Calculated properties

Compound  Space group  Case  Functional  Remark  Result  measured
Sc6SiSe5  C2/m  -  r²SCAN  -  density 4.67 g cm⁻³; energy relative to the most stable decomposition products -7 meV per atom; atomization energy per atom 5.16 eV/atom; DOS at E_F 0.50 per eV per atom  -
ZrO2-Nb2O5-Al2O3 glass (16.5 mol% Nb2O5 and 10.1 mol% Al2O3, balance ZrO2)  -  -  r²SCAN+rVV10  a learned potential made the glass  density 4.988 g cm⁻³; elastic modulus 121.151 GPa; average cation coordination number 6.050; avg. bond length 2.057 Å; energy of formation from the elements -3.363 eV/atom  -
a-Ta0.57Hf0.29Al0.14O2.21  -  -  r²SCAN+rVV10  a learned potential made the glass  density 7.664 g cm⁻³; elastic modulus 108.911 GPa; average cation coordination number 5.715; avg. bond length 1.994 Å; energy of formation from the elements -3.226 eV/atom  -
HoCoNi2Be2  Cmmm  -  r²SCAN  -  density 8.29 g cm⁻³; energy relative to the most stable decomposition products 16 meV per atom; DOS at E_F 0.50 per eV per atom  -
Hf0.5Y0.26Si0.24O1.87 glass  -  -  r²SCAN+rVV10  a learned potential made the glass  density 6.73 g cm⁻³  -
Cu2MgO4  Pbcm  -  r²SCAN  -  density 5.25 g cm⁻³; energy relative to the most stable decomposition products 12 meV per atom; atomization energy per atom 4.26 eV/atom  -
MgCd2ZnTe4  R3m  R3m order with 10% unlike pairs  HSE  -  density 5.144 g cm⁻³; mean nearest-neighbour distance 2.764 Å; lattice parameter a 4.545 Å; unit-cell parameter c 89.32 Å  -
NbPt2  Immm  -  r²SCAN  -  density 16.90 g cm⁻³; mean nearest-neighbour distance 2.802 Å; lattice parameter a 2.807 Å; b lattice parameter 3.970 Å; unit-cell parameter c 8.518 Å; average nearest-neighbor distance at the 12-coordinate Pt site 2.820 Å  a = 2.801, b = 3.951, c = 8.459 Å (diffraction, on the paper's own axes)
LuSeF  Cmcm  -  GGA-PBEsol  -  density 7.501 g cm⁻³; mean nearest-neighbour distance 2.395 Å; lattice parameter a 5.455 Å; b lattice parameter 11.12 Å; unit-cell parameter c 3.983 Å; average nearest-neighbor distance at the 3-coordinate Lu site 2.248 Å  -
Si0.54Hf0.25Nb0.13Ga0.08O2.025 glass  -  -  r²SCAN+rVV10  a learned potential made the glass  density 4.278 g cm⁻³; elastic modulus 76.781 GPa; average cation coordination number 4.624; avg. bond length 1.823 Å; energy of formation from the elements -3.031 eV/atom  -
Er2Ni2Sn  P4/mbm  -  r²SCAN  -  density 9.98 g cm⁻³; energy relative to the most stable decomposition products 18 meV per atom; DOS at E_F 0.54 per eV per atom  -
glassy B12Co67Fe11Ta10  -  -  r²SCAN  a learned potential made the glass; some cells are partly ordered  density 9.77 g cm⁻³  -
PdSiS3  C2/m  -  r²SCAN+rVV10  -  density 3.70 g cm⁻³; energy relative to the most stable decomposition products 16 meV per atom; atomization energy per atom 4.32 eV/atom  -
Ti2Ge2O7  C2/m  -  GGA-PBEsol  -  density 4.500 g cm⁻³; mean nearest-neighbour distance 1.826 Å; lattice parameter a 6.194 Å; b lattice parameter 8.199 Å; unit-cell parameter c 5.221 Å; cell angle beta (conventional cell) 100.7 °  -
FeTe  Fm-3m  -  r²SCAN  not the ground state  density 6.936 g cm⁻³; mean nearest-neighbour distance 2.800 Å; lattice parameter a 5.601 Å; average nearest-neighbor distance at the 6-coordinate Fe site 2.800 Å  FeTe (P4/nmm): density = 6.8 g/cm³
Ir4Ge3  P21/m  -  r²SCAN  -  density 15.03 g cm⁻³; energy relative to the most stable decomposition products 50 meV per atom; atomization energy per atom 5.97 eV/atom; DOS at E_F 0.59 per eV per atom  -